Computed values

We ran hybrid DFT (HSE06) on MnONH [R3m, #160] and found that its calculated energy band gap is 3.25 eV.
We ran hybrid DFT (HSE06) on ordered In0.2Al0.8P0.6As0.4 [R3m, #160] and found that its calculated energy band gap is 1.86 eV.
We ran DD-r2SCANH on CsGaSe3 (cesium gallium selenide) [Cc, #9] and found that its calculated energy band gap is 3.57 eV. Experimentally, CsGaSe3 (monoclinic, one-dimensional chains with diselenide units, P21/c) has a band gap of 2.17 eV (powder, UV/vis diffuse reflectance).
We ran hybrid DFT (HSE06) on NaLi2InBr6 (sodium lithium indium bromide) [R3, #146] and found that its calculated energy band gap is 3.86 eV.
We ran hybrid DFT (HSE06) on KBa3BiO6 (potassium barium bismuth oxide) [R-3c, #167] and found that its calculated energy band gap is 3.27 eV.
When FeTe [Cmme] is calculated with r2SCAN+rVV10, the calculated energy band gap is 0.46 eV.
We ran hybrid DFT (HSE06) on Tl3UGe2Te6 [C2/m] and found that its calculated energy band gap is 0.54 eV.
When intermetallic TiPdZn2 [Imm2, #44] is calculated with r2SCAN+D3(BJ), the calculated energy band gap is 0.00 eV.
We ran DFT (r2SCAN) on perovskite dysprosium orthogallate (remark: 4f levels left out) and found that its calculated energy band gap is 4.78 eV.
We ran hybrid DFT (HSE06) on SrCo4In2Ge4 (strontium cobalt indium germanide) [I-42m, #121] and found that its calculated energy band gap is 0.44 eV.
When indium niobate [P2/c, #13] is calculated with hybrid DFT (HSE06), the calculated energy band gap is 4.81 eV.
When PuOsB2 (plutonium osmium boride) [Pnma, #62] is calculated with DFT (r2SCAN), the calculated energy band gap is 0.00 eV.
We ran r2SCAN+rVV10 on KH2F4 [P-1, #2] and found that its calculated energy band gap is 2.65 eV.
When MgSn2O5 [Cmcm] is calculated with GW (G0W0@r2SCAN), the calculated energy band gap is 4.39 eV.
We ran r2SCAN+U on Li2Ni3F8 (lithium nickel fluoride) [C2/m, #12] and found that its calculated energy band gap is 4.83 eV.
When Ba4RhO6 [I4/mmm] is calculated with hybrid DFT (HSE06), the calculated energy band gap is 0.00 eV.
When Cs2(UO2)2(SO4)3 [P-421m, #113] is calculated with hybrid DFT (HSE06), the calculated energy band gap is 4.24 eV.
We ran GLLB-SC on ordered Ag2CdSi0.5Ge0.5S4 [Pm, #6] ((001)-plane biaxial strain: -2%) and found that its calculated energy band gap is 2.11 eV.
We ran hybrid DFT (HSE06) on Cs2Sn3I8 (cesium tin iodide) [C2/m, #12] and found that its calculated energy band gap is 2.86 eV.
We ran r2SCAN+rVV10 on Rb3NbPo4 [I-43m] and found that its calculated energy band gap is 1.07 eV.
When Pb7HTe7 [P1, #1] is calculated with r2SCAN+rVV10, the calculated energy band gap is 0.00 eV.
We ran r2SCAN+rVV10 on titanium(IV) sulfide [R-3m, #166] and found that its calculated energy band gap is 0.16 eV. Experimentally, TiS2 (P-3m1) has a band gap of 0.2 eV (approximate, degenerate semiconductor).
We ran HSE06+D3 on chalcopyrite ZnSnP2 [I-42d] and found that its calculated energy band gap is 1.91 eV. When it is measured, the band gap is 1.45 eV (chalcopyrite).
We ran hybrid DFT (HSE06) on SrSnS3 (strontium tin sulfide) [R-3, #148] and found that its calculated energy band gap is 2.57 eV.